First-principles data

r2SCAN+rVV10 gives K2PtH5 (space group P4/mmm) a ΔE_f of -0.43 eV atom⁻¹.
r²SCAN gives ErNi2Sn (space group P6_3/mmc) a ΔE_f of -0.54 eV atom⁻¹.
r²SCAN gives TlBa4Cu3O8 (space group I4/mmm) a ΔE_f of -1.80 eV atom⁻¹.
LDA predicts that ordered K1.25Na0.75S (space group P-43m) has a ΔE_f of -1.14 eV atom⁻¹.
r²SCAN gives NbRhGe (space group Pnma) a ΔE_f of -0.67 eV atom⁻¹.
r2SCAN+U gives LaCoO3 (space group P2_1/c) a ΔE_f of -2.55 eV atom⁻¹. Experiment gives LaCoO3 (R-3c) a formation enthalpy of -1232 kJ/mol (powder, 298.15 K, acid solution calorimetry).
r2SCAN+rVV10 gives LiPbSb2 (space group P4/mmm) a ΔE_f of -0.18 eV atom⁻¹.
r²SCAN predicts that Rb3MgH5 (space group I4/mcm) has a ΔE_f of -0.30 eV atom⁻¹.